DFT results

Nb2Os (P-3m1)
functional: MACE-MPA-0 (machine-learned potential)
volume: 17 Å³/atom

CuSeO3 (P21/m)
functional: HSE06 hybrid DFT
sizes of the largest moments within atomic spheres (Cu): 0.73 μB
sizes of the largest moments within atomic spheres (O): 0.13 μB
expt.: CuSeO3 (monoclinic, P21/c): ordered moment 0.73 μB (for Cu, 1.5 K, neutron diffraction)